- monoclinic Tl2HfSe3 (space group P21/m): r2SCAN+rVV10 (remark: without LO-TO splitting) top zone-centre optical mode 200 1/cm
- hexagonal Ag5Zn (space group P-6m2): hybrid DFT (HSE06) (remark: without LO-TO splitting) top zone-centre optical mode 180 1/cm
- trigonal RbLiNpCl6 (space group P-31c): r2SCAN+rVV10 (remark: without LO-TO splitting) top zone-centre optical mode 328 1/cm
- tetragonal TiGeO4 (space group I-4m2), -2% biaxial strain in the (001) plane: DFT (PBEsol) (remark: without LO-TO splitting) top zone-centre optical mode 796 1/cm
- SiO2 (space group I-4): DFT (r2SCAN) (remark: without LO-TO splitting) top zone-centre optical mode 1224 1/cm; vs observed: SiO2 (P42/mnm): highest zone-centre phonon = 966.2 cm⁻¹ (Raman)
- hexagonal YMn3Ni2 (space group P6/mmm): PET-OMat-S (machine-learned potential) (remark: not the ground state; without LO-TO splitting) top zone-centre optical mode 285 1/cm
- hexagonal CaPdSb (space group P63/mmc): PET-OMat-S (machine-learned potential) (remark: without LO-TO splitting) top zone-centre optical mode 193 1/cm
- trigonal YAgTe2 (space group P3m1): r2SCAN+rVV10 (remark: without LO-TO splitting) top zone-centre optical mode 177 1/cm
- cubic Cs2LiFe(CN)6 (space group Fm-3m): DFT (r2SCAN) (remark: has imaginary modes; without LO-TO splitting) top zone-centre optical mode 2195 1/cm
- beta-magnesium silver antimonide (space group P4/nmm), +2.25% biaxial strain in the (100) plane: hybrid DFT (HSE06) (remark: without LO-TO splitting) top zone-centre optical mode 191 1/cm
- tetragonal TiVSi (space group P4/nmm), +2% uniaxial strain along [100]: MACE-MPA-0 (machine-learned potential) (remark: without LO-TO splitting) top zone-centre optical mode 373 1/cm
- rhombohedral CdZn3Se4 (space group R3m), -1.2% biaxial strain in the (11-20) plane: DFT (PBEsol) (remark: without LO-TO splitting) top zone-centre optical mode 239 1/cm
- L12 NiPt3 (space group Pm-3m): DFT-LDA (remark: without LO-TO splitting) top zone-centre optical mode 218 1/cm
- monoclinic C16H6Cl2N4 (space group P21/c): rVV10 (remark: without LO-TO splitting) top zone-centre optical mode 3117 1/cm
- AgCdAsS4 (space group I-4), on the lattice of AgZnAsS4: DFT (r2SCAN) (remark: without LO-TO splitting) top zone-centre optical mode 398 1/cm
- cubic Mo3Ni (space group Pm-3n): DFT-LDA (remark: without LO-TO splitting) top zone-centre optical mode 314 1/cm
- rhombohedral bismuth ferrite (space group R3c), -1% biaxial strain in the (0001) plane: DFT (PBEsol) (remark: without LO-TO splitting) top zone-centre optical mode 573 1/cm; vs observed: unstrained BiFeO3 (R3c): highest zone-centre phonon = 598.84 cm⁻¹ (E mode, highest Raman-active mode)
- rhombohedral BaSrRu2O8 (space group R-3): DFT (r2SCAN) (remark: without LO-TO splitting) top zone-centre optical mode 851 1/cm
- YInAl2N4 (space group I-4), +1.5% biaxial strain in the (001) plane: DFT (PBEsol) (remark: without LO-TO splitting) top zone-centre optical mode 668 1/cm
- rhombohedral Ga4Al3P3Sb4 (space group R3m): DFT (r2SCAN) (remark: without LO-TO splitting) top zone-centre optical mode 434 1/cm
- monoclinic K3NdAs2S8 (space group C2/c): r2SCAN+rVV10 (remark: without LO-TO splitting) top zone-centre optical mode 456 1/cm
- rhombohedral RbK2LaBr6 (space group R3), -1% biaxial strain in the (0001) plane: DFT (r2SCAN) (remark: without LO-TO splitting) top zone-centre optical mode 160 1/cm
- hexagonal CaAlSbO (space group P63mc): DFT (r2SCAN) (remark: without LO-TO splitting) top zone-centre optical mode 785 1/cm
- triclinic KBiIn2I5Cl (space group P1): DFT (r2SCAN) (remark: without LO-TO splitting) top zone-centre optical mode 188 1/cm
- cubic La6C2InSb (space group Fm-3m): DFT (PBEsol) (remark: without LO-TO splitting) top zone-centre optical mode 378 1/cm
- α-silver antimony sulfide (space group C2/c): DFT (r2SCAN) (remark: without LO-TO splitting) top zone-centre optical mode 325 1/cm
- antiperovskite Sc3InN (space group Pm-3m), -3% uniaxial strain along [111], other dimensions held: PET-MAD-S 1.6 (machine-learned potential) (remark: without LO-TO splitting) top zone-centre optical mode 479 1/cm
- orthorhombic ScAl2GaN4 (space group Cmmm): SevenNet-l3i5 (machine-learned potential) (remark: without LO-TO splitting) top zone-centre optical mode 746 1/cm
- monoclinic AgCuGa2S2Te2 (space group C2): DFT (r2SCAN) (remark: without LO-TO splitting) top zone-centre optical mode 315 1/cm
- tetragonal K2CaCdSb2 (space group P-4m2): AM05 (remark: without LO-TO splitting) top zone-centre optical mode 204 1/cm
- monoclinic MgCdZnS3 (space group Cm): DFT (r2SCAN) (remark: without LO-TO splitting) top zone-centre optical mode 351 1/cm
- tetragonal Tl2MnCl5Br (space group I4mm): hybrid DFT (HSE06) (remark: without LO-TO splitting) top zone-centre optical mode 352 1/cm